A Mn substitutional on B in h-BN was studied in HSE, where its ZPL (h⁺ capture at q = -1) equals 3.30 eV, its reorganization energy for hole capture by the q = -1 defect equals 0.47 eV, its mean phonon energy E_ph for capture of a hole by the -1 charge state equals 119 meV, its S (Huang–Rhys, lower bound) for h⁺ capture at q = -1 equals 4.0, its classical activation energy for non-radiative capture of a hole by the defect with charge -1 equals 4.20 eV and its peak photon energy emitted if hole capture by the -1 charge state is radiative equals 2.82 eV.

cubic ZnAl₂S₄ (#227) was studied in a hybrid's calculation of manganese's light (HSE06 ΔSCF on r²SCAN+U's structure, scaled to measurement), where its Mn²⁺ emission energy equals 2.073 eV.

monoclinic Ca₃La₂Sn₄ (#14) was studied in r²SCAN, where its ΔE_hull equals 0.0 meV per atom, its cohesive energy equals 3.91 eV per atom, its density ρ equals 5.14 g/cc and its formation enthalpy with spin-orbit coupling equals -0.895 eV per atom.

rhombohedral KZn₂(BO₃)Br₂ (#155) was studied in r²SCAN, where its Br quadrupolar coupling constant C_Q (absolute value) equals 151 MHz and its highest ν_NQR(Br) equals 75.3 MHz.

a LiZn(100) (Fd3̄m)/ZnF₂(100) (P4₂/mnm) stack was studied in r²SCAN+rVV10 (remark: this method failed a lab check: work of separation), where its separation work equals 1.48 J/m².

cubic Sr₂GaOsO₆ (#225) was studied in r²SCAN, where its effective mass of electrons equals 1.40 m0.

Within r²SCAN+rVV10+SOC, rhombohedral Ga₂AlB₂Sb₅ (#160) is found to have a heat of formation of 0.16 eV per atom.

Within r²SCAN, monoclinic Zr₃C₂ (#12) is found to have an average interband ε₂ between 800 and 2500 nm of 20.

Within r²SCAN+rVV10, monoclinic ordered Sr₀.₅Ca₀.₅MgCl₄ (#10) is found to have a ΔE_hull of 61 meV per atom, a cohesive energy of 4.01 eV per atom and a density ρ of 2.52 g/cc.

tetragonal Co₃Ni₂ (#123) (+2.25% biaxial strain in the (110) plane) was studied in HSE (remark: doubtful: the run may have ended in a false, metastable or unconverged electronic or spin state), where its electronic DOS in a window of about ±0.2 eV centered on the Fermi energy equals 0.425 states/eV per atom, its spin polarisation near the Fermi level equals -51.22 % and its maximum site-projected spin moment equals 2.141 μ_B.

Within r²SCAN, tetragonal HfAs₂ (#129) is found to have a N_5d(E_F) of Hf in states/(eV·Hf atom) of 0.33, a N_4s(E_F) of As in states/(eV·As atom) of 0.034 and a N_4p(E_F) of As in states/(eV·As atom) of 0.29.

Within r²SCAN+rVV10, monoclinic ordered ZnSiSb₀.₅As₁.₅ (#5) is found to have a lattice thermal conductivity along the most conductive direction at 300 K (BTE, r2SCAN) of 18.23 W/(m·K).

KTlNpCl6 (P-31c) was studied in r²SCAN+U, where its opposite-spin valence band edge below the VBM equals 0.07 eV and its conduction band edge splitting ΔE_c between spin channels equals 0.69 eV.

tetragonal LiInPb₂ (#123) was studied in r²SCAN, where its incompressibility equals 40 GPa.

Within r²SCAN+rVV10, the 121Sb Mössbauer spectrum of Re2Sb4O13 (P-1) is found to have an average Mössbauer isomer shift (IS) referenced to InSb of -5.17 mm/s.

A random alloy of Ba3V0.5Nb1.5O8 (R-3m) was studied in r²SCAN, where its heat of formation equals -3.16 eV per atom.

Within r²SCAN, Cu2AuGaSe4 (I-42m) is found to have a N_3d(E_F) of Cu in states/(eV·Cu atom) of 0.65, a N_5d(E_F) of Au in states/(eV·Au atom) of 0.65, a N_4s(E_F) of Ga in states/(eV·Ga atom) of 0.016, a N_4p(E_F) of Ga in states/(eV·Ga atom) of 0.073 and a N_4p(E_F) of Se in states/(eV·Se atom) of 0.86.

Within r²SCAN+rVV10, monolayer ZrNCl on IrO2(110) is found to have a work per unit area to rigidly separate the interface of 0.348 J/m², an interlayer spacing at the contact of 2.313 angstrom, a contact work function of 5.990 eV and a vacuum level shift on adding the 2D layer of -0.225 eV.

orthorhombic KGdBeSe₃ (#63) was studied in r²SCAN+rVV10, where its volume equals 26.1 Å³/atom.

Within r²SCAN+SOC, electrons in Ag2AlBSe4 (I-4) is found to have a thermopower S with 1e+18 carriers/cm³ at 900 K of -408 uV/K, a thermopower S with 1e+19 carriers/cm³ at 900 K of -219 uV/K and a thermopower S with 1e+20 carriers/cm³ at 900 K of -83 uV/K.

orthorhombic ZrTa₅ (#65) was studied in r²SCAN, where its ρλ product along the least favorable axis equals 7.09 ×10⁻¹⁶ Ω m².

Pt2GeSi2 (P21/m) was studied in r²SCAN, where its intensity reflection coefficient at 450 nm equals 49 %, its intensity reflection coefficient at 550 nm equals 53 %, its intensity reflection coefficient at 633 nm equals 55 % and its intensity reflection coefficient at 650 nm equals 56 %.

monoclinic Ti₄Cu₂In₅ (#10) was studied in r²SCAN (remark: metallic, and in good metals electrons carry most of the heat), where its Pugh's ratio B/G equals 1.62, its speed of longitudinal sound waves equals 4.97 km/s, its shear-wave speed c_s equals 2.89 km/s, its average sound velocity equals 3.21 km/s, its Debye temperature (Θ_D) equals 362 K and its glass limit of κ_lat equals 0.86 W/(m·K).

N on O's site in Ag2InGaO4 (P-3m1) (site 2d at 1/3 2/3 0.42) was studied in r²SCAN with HSE06 band edges (remark: further charges may be stable), where its (−/0) thermodynamic transition level above the valence band edge equals 0.76 eV and its (−/0) thermodynamic transition level below the conduction band edge equals 0.99 eV.